r²SCAN+rVV10 predicts that SnCdSb2 in I-42d, no. 122 has an isochoric heat capacity C_V at T = 50 K of 47.6 J/(mol K), an isochoric heat capacity C_V at T = 100 K of 77.6 J/(mol K), an isochoric heat capacity C_V at T = 200 K of 93.2 J/(mol K), an isochoric heat capacity C_V at T = 298 K of 96.8 J/(mol K), an isochoric heat capacity C_V at T = 600 K of 98.8 J/(mol K) and an isochoric heat capacity C_V at T = 1000 K of 99.6 J/(mol K). r²SCAN+rVV10 gives CoHoCsSe3 in Cmcm, no. 63 an isochoric heat capacity C_V at T = 50 K of 66.6 J/(mol K), an isochoric heat capacity C_V at T = 100 K of 112.2 J/(mol K), an isochoric heat capacity C_V at T = 200 K of 138.0 J/(mol K), an isochoric heat capacity C_V at T = 298 K of 144.0 J/(mol K), an isochoric heat capacity C_V at T = 600 K of 148.2 J/(mol K) and an isochoric heat capacity C_V at T = 1000 K of 149.4 J/(mol K). r²SCAN+U gives ZnFeF5·2H2O in Imma, no. 74 an isochoric heat capacity C_V at T = 50 K of 40 J/(mol K), an isochoric heat capacity C_V at T = 100 K of 103 J/(mol K), an isochoric heat capacity C_V at T = 200 K of 183 J/(mol K), an isochoric heat capacity C_V at T = 298 K of 221 J/(mol K), an isochoric heat capacity C_V at T = 600 K of 264 J/(mol K) and an isochoric heat capacity C_V at T = 1000 K of 283 J/(mol K). r²SCAN+rVV10 gives MgSb2S4 in C2/m, no. 12 an isochoric heat capacity C_V at T = 50 K of 44.8 J/(mol K), an isochoric heat capacity C_V at T = 100 K of 97.3 J/(mol K), an isochoric heat capacity C_V at T = 200 K of 145.6 J/(mol K), an isochoric heat capacity C_V at T = 298 K of 160.3 J/(mol K), an isochoric heat capacity C_V at T = 600 K of 170.8 J/(mol K) and an isochoric heat capacity C_V at T = 1000 K of 172.9 J/(mol K). r²SCAN+rVV10 predicts that Al2Se2S in C2/m, no. 12 has an isochoric heat capacity C_V at T = 50 K of 28.5 J/(mol K), an isochoric heat capacity C_V at T = 100 K of 63.0 J/(mol K), an isochoric heat capacity C_V at T = 200 K of 98.0 J/(mol K), an isochoric heat capacity C_V at T = 298 K of 111.0 J/(mol K), an isochoric heat capacity C_V at T = 600 K of 121.0 J/(mol K) and an isochoric heat capacity C_V at T = 1000 K of 123.5 J/(mol K). r²SCAN gives TiTe2O6 in P2_1/c, no. 14 an isochoric heat capacity C_V at T = 50 K of 38.7 J/(mol K), an isochoric heat capacity C_V at T = 100 K of 81.0 J/(mol K), an isochoric heat capacity C_V at T = 200 K of 139.5 J/(mol K), an isochoric heat capacity C_V at T = 298 K of 171.9 J/(mol K), an isochoric heat capacity C_V at T = 600 K of 207.0 J/(mol K) and an isochoric heat capacity C_V at T = 1000 K of 217.8 J/(mol K). r²SCAN+U gives CuCr3P4O16 in Pm, no. 6 an isochoric heat capacity C_V at T = 50 K of 31 J/(mol K), an isochoric heat capacity C_V at T = 100 K of 125 J/(mol K), an isochoric heat capacity C_V at T = 200 K of 283 J/(mol K), an isochoric heat capacity C_V at T = 298 K of 384 J/(mol K), an isochoric heat capacity C_V at T = 600 K of 518 J/(mol K) and an isochoric heat capacity C_V at T = 1000 K of 566 J/(mol K). r²SCAN gives D03 Mg3La an isochoric heat capacity C_V at T = 50 K of 28.8 J/(mol K), an isochoric heat capacity C_V at T = 100 K of 64.4 J/(mol K), an isochoric heat capacity C_V at T = 200 K of 88.4 J/(mol K), an isochoric heat capacity C_V at T = 298 K of 94.4 J/(mol K), an isochoric heat capacity C_V at T = 600 K of 98.4 J/(mol K) and an isochoric heat capacity C_V at T = 1000 K of 99.2 J/(mol K). r²SCAN predicts that Ag2HfF6 in P-62m has an isochoric heat capacity C_V at T = 50 K of 54.0 J/(mol K), an isochoric heat capacity C_V at T = 100 K of 106.2 J/(mol K), an isochoric heat capacity C_V at T = 200 K of 169.2 J/(mol K), an isochoric heat capacity C_V at T = 298 K of 195.3 J/(mol K), an isochoric heat capacity C_V at T = 600 K of 216.0 J/(mol K) and an isochoric heat capacity C_V at T = 1000 K of 221.4 J/(mol K). r²SCAN predicts that terbium disulfide (TbS2) in P2_1/c, no. 14 has an isochoric heat capacity C_V at T = 50 K of 18.3 J/(mol K), an isochoric heat capacity C_V at T = 100 K of 41.4 J/(mol K), an isochoric heat capacity C_V at T = 200 K of 62.1 J/(mol K), an isochoric heat capacity C_V at T = 298 K of 68.4 J/(mol K), an isochoric heat capacity C_V at T = 600 K of 73.2 J/(mol K) and an isochoric heat capacity C_V at T = 1000 K of 74.1 J/(mol K). r²SCAN+U predicts that Tutton salt Tl2Ni(SO4)2·6H2O has an isochoric heat capacity C_V at T = 50 K of 118 J/(mol K), an isochoric heat capacity C_V at T = 100 K of 208 J/(mol K), an isochoric heat capacity C_V at T = 200 K of 329 J/(mol K), an isochoric heat capacity C_V at T = 298 K of 415 J/(mol K), an isochoric heat capacity C_V at T = 600 K of 561 J/(mol K) and an isochoric heat capacity C_V at T = 1000 K of 642 J/(mol K). r²SCAN gives MgCu2-type Zn2Zr an isochoric heat capacity C_V at T = 50 K of 21.3 J/(mol K), an isochoric heat capacity C_V at T = 100 K of 51.3 J/(mol K), an isochoric heat capacity C_V at T = 200 K of 67.5 J/(mol K), an isochoric heat capacity C_V at T = 298 K of 71.4 J/(mol K), an isochoric heat capacity C_V at T = 600 K of 74.1 J/(mol K) and an isochoric heat capacity C_V at T = 1000 K of 74.4 J/(mol K). r²SCAN gives Cu2LaSi2 in I4/mmm, no. 139 an isochoric heat capacity C_V at T = 50 K of 30.5 J/(mol K), an isochoric heat capacity C_V at T = 100 K of 70.5 J/(mol K), an isochoric heat capacity C_V at T = 200 K of 104.0 J/(mol K), an isochoric heat capacity C_V at T = 298 K of 114.5 J/(mol K), an isochoric heat capacity C_V at T = 600 K of 122.0 J/(mol K) and an isochoric heat capacity C_V at T = 1000 K of 123.5 J/(mol K). In experiments on Cu3AsS4 (Pmn21), the heat capacity is 190 J/(mol K) (298.15 K, quasi-adiabatic calorimetry). r²SCAN gives enargite Cu3AsS4 an isochoric heat capacity C_V at T = 50 K of 52.8 J/(mol K), an isochoric heat capacity C_V at T = 100 K of 109.6 J/(mol K), an isochoric heat capacity C_V at T = 200 K of 164.0 J/(mol K), an isochoric heat capacity C_V at T = 298 K of 181.6 J/(mol K), an isochoric heat capacity C_V at T = 600 K of 195.2 J/(mol K) and an isochoric heat capacity C_V at T = 1000 K of 197.6 J/(mol K). r²SCAN+U predicts that ganomalite (MnPb9Ca5Si9O33) has an isochoric heat capacity C_V at T = 50 K of 268 J/(mol K), an isochoric heat capacity C_V at T = 100 K of 524 J/(mol K), an isochoric heat capacity C_V at T = 200 K of 849 J/(mol K), an isochoric heat capacity C_V at T = 298 K of 1037 J/(mol K), an isochoric heat capacity C_V at T = 600 K of 1282 J/(mol K) and an isochoric heat capacity C_V at T = 1000 K of 1368 J/(mol K). r²SCAN gives Cd2BiAg3O6 in C2/m, no. 12 an isochoric heat capacity C_V at T = 50 K of 83 J/(mol K), an isochoric heat capacity C_V at T = 100 K of 142 J/(mol K), an isochoric heat capacity C_V at T = 200 K of 217 J/(mol K), an isochoric heat capacity C_V at T = 298 K of 253 J/(mol K), an isochoric heat capacity C_V at T = 600 K of 286 J/(mol K) and an isochoric heat capacity C_V at T = 1000 K of 294 J/(mol K). In experiments on MnSi (P213), the heat capacity is 45.9 J/(mol K) (B20, 298.15 K). r²SCAN gives FeSi-type manganese silicide (MnSi) an isochoric heat capacity C_V at T = 50 K of 3.8 J/(mol K), an isochoric heat capacity C_V at T = 100 K of 18.2 J/(mol K), an isochoric heat capacity C_V at T = 200 K of 36.2 J/(mol K), an isochoric heat capacity C_V at T = 298 K of 42.8 J/(mol K), an isochoric heat capacity C_V at T = 600 K of 48.0 J/(mol K) and an isochoric heat capacity C_V at T = 1000 K of 49.2 J/(mol K). r²SCAN predicts that Zr5Sb3S in P63/mcm has an isochoric heat capacity C_V at T = 50 K of 69.3 J/(mol K), an isochoric heat capacity C_V at T = 100 K of 148.5 J/(mol K), an isochoric heat capacity C_V at T = 200 K of 198.9 J/(mol K), an isochoric heat capacity C_V at T = 298 K of 212.4 J/(mol K), an isochoric heat capacity C_V at T = 600 K of 221.4 J/(mol K) and an isochoric heat capacity C_V at T = 1000 K of 223.2 J/(mol K). r²SCAN+rVV10 predicts that AlBa3S4Cl in Pnma, no. 62 has an isochoric heat capacity C_V at T = 50 K of 81.0 J/(mol K), an isochoric heat capacity C_V at T = 100 K of 144.9 J/(mol K), an isochoric heat capacity C_V at T = 200 K of 190.8 J/(mol K), an isochoric heat capacity C_V at T = 298 K of 207.0 J/(mol K), an isochoric heat capacity C_V at T = 600 K of 219.6 J/(mol K) and an isochoric heat capacity C_V at T = 1000 K of 222.3 J/(mol K). r²SCAN+rVV10 gives Cd4TeSe3 in R3m an isochoric heat capacity C_V at T = 50 K of 92.8 J/(mol K), an isochoric heat capacity C_V at T = 100 K of 153.6 J/(mol K), an isochoric heat capacity C_V at T = 200 K of 185.6 J/(mol K), an isochoric heat capacity C_V at T = 298 K of 192.8 J/(mol K), an isochoric heat capacity C_V at T = 600 K of 197.6 J/(mol K) and an isochoric heat capacity C_V at T = 1000 K of 199.2 J/(mol K). r²SCAN predicts that SnBe2GeAs4 in I-4, no. 82 has an isochoric heat capacity C_V at T = 50 K of 43.2 J/(mol K), an isochoric heat capacity C_V at T = 100 K of 96.0 J/(mol K), an isochoric heat capacity C_V at T = 200 K of 150.4 J/(mol K), an isochoric heat capacity C_V at T = 298 K of 172.0 J/(mol K), an isochoric heat capacity C_V at T = 600 K of 192.0 J/(mol K) and an isochoric heat capacity C_V at T = 1000 K of 196.8 J/(mol K). r²SCAN predicts that La4O4S3 in Amm2, no. 38 has an isochoric heat capacity C_V at T = 50 K of 55 J/(mol K), an isochoric heat capacity C_V at T = 100 K of 132 J/(mol K), an isochoric heat capacity C_V at T = 200 K of 211 J/(mol K), an isochoric heat capacity C_V at T = 298 K of 241 J/(mol K), an isochoric heat capacity C_V at T = 600 K of 265 J/(mol K) and an isochoric heat capacity C_V at T = 1000 K of 271 J/(mol K). r²SCAN gives potassium tetrafluorocuprate(II) (K2CuF4) in Cmce, no. 64 an isochoric heat capacity C_V at T = 50 K of 44.1 J/(mol K), an isochoric heat capacity C_V at T = 100 K of 97.3 J/(mol K), an isochoric heat capacity C_V at T = 200 K of 142.1 J/(mol K), an isochoric heat capacity C_V at T = 298 K of 157.5 J/(mol K), an isochoric heat capacity C_V at T = 600 K of 170.1 J/(mol K) and an isochoric heat capacity C_V at T = 1000 K of 172.9 J/(mol K). r²SCAN predicts that YOF in P21/c has an isochoric heat capacity C_V at T = 50 K of 8.7 J/(mol K), an isochoric heat capacity C_V at T = 100 K of 26.7 J/(mol K), an isochoric heat capacity C_V at T = 200 K of 51.3 J/(mol K), an isochoric heat capacity C_V at T = 298 K of 61.8 J/(mol K), an isochoric heat capacity C_V at T = 600 K of 71.1 J/(mol K) and an isochoric heat capacity C_V at T = 1000 K of 73.5 J/(mol K). r²SCAN predicts that TaNa5O5 in C2/c, no. 15 has an isochoric heat capacity C_V at T = 50 K of 35 J/(mol K), an isochoric heat capacity C_V at T = 100 K of 106 J/(mol K), an isochoric heat capacity C_V at T = 200 K of 189 J/(mol K), an isochoric heat capacity C_V at T = 298 K of 226 J/(mol K), an isochoric heat capacity C_V at T = 600 K of 260 J/(mol K) and an isochoric heat capacity C_V at T = 1000 K of 268 J/(mol K). r²SCAN+U gives Mo3Ca2O8 in P6_3mc, no. 186 an isochoric heat capacity C_V at T = 50 K of 32 J/(mol K), an isochoric heat capacity C_V at T = 100 K of 94 J/(mol K), an isochoric heat capacity C_V at T = 200 K of 194 J/(mol K), an isochoric heat capacity C_V at T = 298 K of 248 J/(mol K), an isochoric heat capacity C_V at T = 600 K of 302 J/(mol K) and an isochoric heat capacity C_V at T = 1000 K of 316 J/(mol K). r²SCAN+U predicts that CrFeMgO4 in Imma, no. 74 has an isochoric heat capacity C_V at T = 50 K of 8.4 J/(mol K), an isochoric heat capacity C_V at T = 100 K of 36.4 J/(mol K), an isochoric heat capacity C_V at T = 200 K of 95.2 J/(mol K), an isochoric heat capacity C_V at T = 298 K of 128.1 J/(mol K), an isochoric heat capacity C_V at T = 600 K of 160.3 J/(mol K) and an isochoric heat capacity C_V at T = 1000 K of 169.4 J/(mol K). r²SCAN+U predicts that InMnMgO4 in P4_122, no. 91 has an isochoric heat capacity C_V at T = 50 K of 14.0 J/(mol K), an isochoric heat capacity C_V at T = 100 K of 46.2 J/(mol K), an isochoric heat capacity C_V at T = 200 K of 104.3 J/(mol K), an isochoric heat capacity C_V at T = 298 K of 134.4 J/(mol K), an isochoric heat capacity C_V at T = 600 K of 162.4 J/(mol K) and an isochoric heat capacity C_V at T = 1000 K of 170.1 J/(mol K). r²SCAN gives MoHfP in P-62m, no. 189 an isochoric heat capacity C_V at T = 50 K of 13.5 J/(mol K), an isochoric heat capacity C_V at T = 100 K of 36.6 J/(mol K), an isochoric heat capacity C_V at T = 200 K of 59.1 J/(mol K), an isochoric heat capacity C_V at T = 298 K of 66.9 J/(mol K), an isochoric heat capacity C_V at T = 600 K of 72.6 J/(mol K) and an isochoric heat capacity C_V at T = 1000 K of 74.1 J/(mol K). r²SCAN predicts that HfLa2CaO6 in P2_1/c, no. 14 has an isochoric heat capacity C_V at T = 50 K of 42 J/(mol K), an isochoric heat capacity C_V at T = 100 K of 99 J/(mol K), an isochoric heat capacity C_V at T = 200 K of 172 J/(mol K), an isochoric heat capacity C_V at T = 298 K of 206 J/(mol K), an isochoric heat capacity C_V at T = 600 K of 237 J/(mol K) and an isochoric heat capacity C_V at T = 1000 K of 245 J/(mol K). In experiments on MgS (Fm-3m), the heat capacity is 45.6 J/(mol K) (298.15 K, evaluated compilation). r²SCAN gives magnesium monosulfide (MgS) in F-43m, no. 216 an isochoric heat capacity C_V at T = 50 K of 8.0 J/(mol K), an isochoric heat capacity C_V at T = 100 K of 21.2 J/(mol K), an isochoric heat capacity C_V at T = 200 K of 37.6 J/(mol K), an isochoric heat capacity C_V at T = 298 K of 43.6 J/(mol K), an isochoric heat capacity C_V at T = 600 K of 48.2 J/(mol K) and an isochoric heat capacity C_V at T = 1000 K of 49.2 J/(mol K). r²SCAN+rVV10 gives MnZnTe2 in R3m, no. 160 an isochoric heat capacity C_V at T = 50 K of 42.8 J/(mol K), an isochoric heat capacity C_V at T = 100 K of 73.6 J/(mol K), an isochoric heat capacity C_V at T = 200 K of 91.6 J/(mol K), an isochoric heat capacity C_V at T = 298 K of 96.0 J/(mol K), an isochoric heat capacity C_V at T = 600 K of 98.8 J/(mol K) and an isochoric heat capacity C_V at T = 1000 K of 99.6 J/(mol K).